HSE06 gives rhombohedral Ag2CsSb (R-3m) a calculated bandgap of 0.00 eV.
PBEsol predicts that the (110) tetragonal Zr3Mg2N5 surface (I4/mmm) has a γ_surf of 1.37 J/m².
r2SCAN predicts that Te on the In site (Te_In) in wurtzite indium antimonide (P63mc) (12.5% Te) has a unit-cell edge length a of 4.589 Å, a lattice parameter c of 7.800 Å, a mean distance between the dopant and its 4 nearest neighbours of 3.076 Å and a relative change in volume per atom of 0.769 %.
In the lab, Ni3Mn (Pm-3m) shows a volume of 11.60 Å³/atom (diffraction). r2SCAN gives L12 Ni3Mn (Pm-3m) a cell volume per atom of 11.2 Å³ per atom.
r2SCAN with HSE06 band edges gives the Si self-interstitial (Si_i) in hexagonal Al4SiC4 (in the growth that favours it most) (remark: further charges may be stable) an energy of formation for net charge +2 with the electron chemical potential at the VBM of 1.07 eV, an energy of formation for net charge +1 with the electron chemical potential at the VBM of 2.92 eV and an energy of formation for net charge 0 with the electron chemical potential at the VBM of 4.83 eV.
MACE-MPA-0 (machine-learned potential) gives hexagonal InCu5 (P-62m) a ΔHf of 0.01 eV/atom.
r2SCAN+SOC predicts that holes in AgMgInSe3 (Cm) (remark: The undoped crystal's own electrons and holes change the coefficient by 10 μV/K or more up to 10¹⁸ per cm³ at 600 K and up to 10¹⁹ at 900 K, and the second set's often at heavier doping and lower temperature too. Those values hang on the gap, and on giving electrons and holes the same relaxation time. r2SCAN usually makes a gap too narrow. HSE06 gives these bands a gap of 1.21 eV) has a Seebeck coefficient (1e+18 cm⁻³ doping, 600 K) of 642 uV/K, a Seebeck coefficient (1e+19 cm⁻³ doping, 600 K) of 455 uV/K, a Seebeck coefficient (1e+20 cm⁻³ doping, 600 K) of 257 uV/K and a Seebeck coefficient (1e+21 cm⁻³ doping, 600 K) of 77 uV/K.
LDA+U predicts that ThCr2Si2-type Ir2GdSi2 (+1% biaxial strain in the (001) plane) has a net magnetization of 0.00 Bohr magnetons per atom.